Calculated properties

crystal, symmetry, functional, calculated band gap [eV], experiment
Sc3SeS2, Cmcm, HSE, 0.00, -
AlAsO3, R-3, DD-r2SCANH with spin-orbit coupling, 6.68, -
β-PtO2, Pnnm, r²SCAN, 0.83, "PtO2 (P-3m1): band gap 1.8 eV (nanostructure, quoted from Jin et al.)"
B1 BaO, -, vdW-DF-cx, 1.93, "band gap 3.98 eV (NaCl structure, 2 K, direct, at X)"